rhombohedral BaYScZrO6 (R3, no. 146) | HSE06 | calculated Eg^dir 5.91 eV
monoclinic MnOF (C2/m, no. 12) | r2SCAN+U | calculated Eg^dir 1.78 eV
triclinic C13H10Cl2N2PdS (P-1, no. 2) | HSE06 | calculated Eg^dir 2.33 eV | calculated band-gap energy (incl. SOC) 2.28 eV
monoclinic K2SnSbH (P21/m, no. 11) | HSE06 | calculated Eg^dir 0.95 eV | calculated band-gap energy (incl. SOC) 0.91 eV | calculated Eg^dir (with SOC) 0.91 eV
monoclinic Rb2Cu2PaTe4 (C2/m, no. 12) | r2SCAN+rVV10 | calculated Eg^dir 0.56 eV | calculated band-gap energy (incl. SOC) 0.40 eV
monoclinic Li2(SH)(SeH) (Pm, no. 6) | HSE06 | calculated Eg^dir 4.15 eV | calculated band-gap energy (incl. SOC) 4.13 eV
delafossite AgCrO2 (R-3m, no. 166) | r2SCAN+U | calculated Eg^dir 2.51 eV [measured: smallest direct gap 2.9 eV (powder, diffuse reflectance)]
TlPbSCl (P3m1) | r2SCAN+rVV10 | calculated Eg^dir 1.39 eV | calculated band-gap energy (incl. SOC) 0.91 eV
tetragonal Bi2Cu2PuO4S2 (I4/mmm, no. 139) | HSE06 | calculated Eg^dir 0.50 eV
triclinic IrTe8I5 (P-1, no. 2) | HSE06 | calculated Eg^dir 1.39 eV | calculated band-gap energy (incl. SOC) 1.14 eV | calculated Eg^dir (with SOC) 1.20 eV
triclinic C14H16CoN6O4S2 (P-1, no. 2) | HSE06 | calculated Eg^dir 3.71 eV
trigonal Rb3AcBi2O6 (P-3m1, no. 164) | r2SCAN | calculated Eg^dir 3.55 eV | calculated band-gap energy (incl. SOC) 3.31 eV
orthorhombic NaCuPaS3 (Cmcm, no. 63) | HSE06 | calculated Eg^dir 2.05 eV
spinel Tm2CdS4 | HSE06 (remark: 4f levels left out) | calculated Eg^dir 2.14 eV [measured: band gap 2.4 eV (spinel)]
Cs2KAu3Bi2 (R-3m) | HSE06 | calculated Eg^dir 1.86 eV | calculated band-gap energy (incl. SOC) 1.29 eV | calculated Eg^dir (with SOC) 1.75 eV
monoclinic NaTlIn2I4 (P2/m, no. 10) | HSE06 | calculated Eg^dir 1.96 eV | calculated band-gap energy (incl. SOC) 1.66 eV | calculated Eg^dir (with SOC) 1.73 eV
Zn3AlSb3 (C2) | r2SCAN+rVV10 | calculated Eg^dir 0.09 eV
orthorhombic Pb2NiUS5 (Cmc21, no. 36) | HSE06 | calculated Eg^dir 1.40 eV
chalcopyrite ZnSiAs2 | HSE06 | calculated Eg^dir 1.75 eV [measured: smallest direct gap 2.13 eV (chalcopyrite, 298 K)]
BiCrGeO5 (P-1) | HSE06 | calculated Eg^dir 3.41 eV | calculated band-gap energy (incl. SOC) 3.01 eV
orthorhombic Rb2CuVS4 (Fddd, no. 70) | HSE06 | calculated Eg^dir 2.59 eV | calculated band-gap energy (incl. SOC) 2.32 eV
cubic LiBaBO3 (P213, no. 198) | HSE06 | calculated Eg^dir 5.56 eV
monoclinic Rb2Li2PuTe4 (C2/m, no. 12) | r2SCAN+rVV10 | calculated Eg^dir 0.52 eV
orthorhombic C5H3NO3S (Pna21, no. 33) | HSE06 | calculated Eg^dir 3.19 eV | calculated band-gap energy (incl. SOC) 3.15 eV